According to r2SCAN meta-GGA, hexagonal close-packed La has a d ln μ/d ln V of the magnetic moment μ of 2.61 and a bulk modulus (K) of 21.5 GPa. Measurements on La (α, dhcp, P63/mmc) find a bulk modulus of 27.9 GPa. At the r2SCAN meta-GGA level, monoclinic La2AgSi (space group P21/m) shows a d ln μ/d ln V of the magnetic moment μ of 0.86 and a bulk modulus (K) of 55.9 GPa. At the r2SCAN meta-GGA level, orthorhombic TaFeIrPt (space group Pmmm) shows a d ln μ/d ln V of the magnetic moment μ of 1.31 and a bulk modulus (K) of 260 GPa. At the r2SCAN meta-GGA level, orthorhombic Y3Pd (space group Pnma) shows a d ln μ/d ln V of the magnetic moment μ of 1.26 and a bulk modulus (K) of 53.2 GPa. According to r2SCAN meta-GGA, orthorhombic Fe6GaAl5 (space group Cmmm) has a d ln μ/d ln V of the magnetic moment μ of 0.84 and a bulk modulus (K) of 140 GPa. At the r2SCAN meta-GGA level, tetragonal BaSr2CaPt (space group P4/mmm) shows a d ln μ/d ln V of the magnetic moment μ of 6.63 and a bulk modulus (K) of 23.6 GPa. According to r2SCAN meta-GGA, tetragonal Ti3Al (space group I4/mmm) has a d ln μ/d ln V of the magnetic moment μ of 4.27 and a bulk modulus (K) of 109 GPa. As measured, Ti3Al (P63/mmc) has a bulk modulus of 113 GPa. At the r2SCAN meta-GGA level, orthorhombic GdRhZn (space group Pnma) shows a d ln μ/d ln V of the magnetic moment μ of 0.04 and a bulk modulus (K) of 106 GPa. At the r²SCAN+rVV10 level, monoclinic MnTeS4 (space group P2/m) shows a d ln μ/d ln V of the magnetic moment μ of 0.28 and a bulk modulus (K) of 26.6 GPa. According to r2SCAN meta-GGA, cubic ScNi4Pd (space group F-43m) has a d ln μ/d ln V of the magnetic moment μ of 1.55 and a bulk modulus (K) of 178 GPa. At the r2SCAN meta-GGA level, tetragonal MnCoZn2 (space group I4/mmm) shows a d ln μ/d ln V of the magnetic moment μ of 0.59 and a bulk modulus (K) of 118 GPa. At the r2SCAN meta-GGA level, tetragonal Mn2ZnGa (space group P4/mmm) shows a d ln μ/d ln V of the magnetic moment μ of 0.68 and a bulk modulus (K) of 89.8 GPa. At the r2SCAN meta-GGA level, orthorhombic Ti4CoC2 (space group Cmcm) shows a d ln μ/d ln V of the magnetic moment μ of 7.12 and a bulk modulus (K) of 192 GPa. According to r2SCAN meta-GGA, tetragonal Mo2CrPtN (space group P4/mmm) has a d ln μ/d ln V of the magnetic moment μ of 1.91 and a bulk modulus (K) of 240 GPa. At the r2SCAN meta-GGA level, monoclinic ZrTi2Nb6 (space group C2/m) shows a d ln μ/d ln V of the magnetic moment μ of 12.1. At the r2SCAN meta-GGA level, filled skutterudite LaFe4Sb12 shows a d ln μ/d ln V of the magnetic moment μ of 6.15 and a bulk modulus (K) of 77.3 GPa. Experimentally, it has a bulk modulus of 88.9 GPa (polycrystal, experimental value quoted from Recknagel et al.). At the r2SCAN meta-GGA level, tetragonal La3Fe2P2N3 (space group I4/mmm) shows a d ln μ/d ln V of the magnetic moment μ of 3.13 and a bulk modulus (K) of 157 GPa. At the r2SCAN meta-GGA level, orthorhombic MnBPO (space group Pmc21) shows a d ln μ/d ln V of the magnetic moment μ of 0.29 and a bulk modulus (K) of 72.4 GPa. According to r²SCAN+rVV10, hexagonal La6AuTe2 (space group P-62m) has a d ln μ/d ln V of the magnetic moment μ of 4.30 and a bulk modulus (K) of 47.5 GPa. At the r2SCAN meta-GGA level, Sc8AgGa2 (space group C2/m) shows a d ln μ/d ln V of the magnetic moment μ of 2.17 and a bulk modulus (K) of 64.9 GPa. At the r2SCAN meta-GGA level, orthorhombic MnCo2Ni5 (space group Fmm2) shows a d ln μ/d ln V of the magnetic moment μ of 0.51 and a bulk modulus (K) of 198 GPa. At the r²SCAN+rVV10 level, Cr2ZrTe4 (space group C2/m) shows a d ln μ/d ln V of the magnetic moment μ of 0.67 and a bulk modulus (K) of 54.4 GPa. According to r2SCAN meta-GGA, cubic Ba2RhZrO6 (space group Fm-3m) has a d ln μ/d ln V of the magnetic moment μ of 0.14 and a bulk modulus (K) of 171 GPa. At the r²SCAN+rVV10 level, tetragonal La2YBi2 (space group P4/mbm) shows a d ln μ/d ln V of the magnetic moment μ of 3.39 and a bulk modulus (K) of 53.9 GPa. At the r2SCAN meta-GGA level, tetragonal V2MoAl (space group P42/mmc) shows a d ln μ/d ln V of the magnetic moment μ of 1.40 and a bulk modulus (K) of 192 GPa. According to r2SCAN meta-GGA, Cr6Ni16Si7 G phase has a d ln μ/d ln V of the magnetic moment μ of 0.82 and a bulk modulus (K) of 186 GPa. According to r2SCAN meta-GGA, tetragonal Mn2PdAl3 (space group P4/mmm) has a d ln μ/d ln V of the magnetic moment μ of 1.47 and a bulk modulus (K) of 102 GPa. At the r2SCAN meta-GGA level, tetragonal Mn6NiPdN2 (space group P4/mmm) shows a d ln μ/d ln V of the magnetic moment μ of 0.74 and a bulk modulus (K) of 136 GPa. At the r2SCAN meta-GGA level, orthorhombic Mn5Ge (space group Cmmm) shows a d ln μ/d ln V of the magnetic moment μ of 0.93 and a bulk modulus (K) of 71.6 GPa. At the r2SCAN meta-GGA level, CaLa2Rh (space group R-3m) shows a d ln μ/d ln V of the magnetic moment μ of -4.30 and a bulk modulus (K) of 21.9 GPa. According to r2SCAN meta-GGA, HoIr (space group Pm-3m) (remark: 4f moments left out) has a d ln μ/d ln V of the magnetic moment μ of 5.70. At the r2SCAN meta-GGA level, orthorhombic Ti5Ir6Al (space group Immm) shows a d ln μ/d ln V of the magnetic moment μ of 0.92 and a bulk modulus (K) of 246 GPa.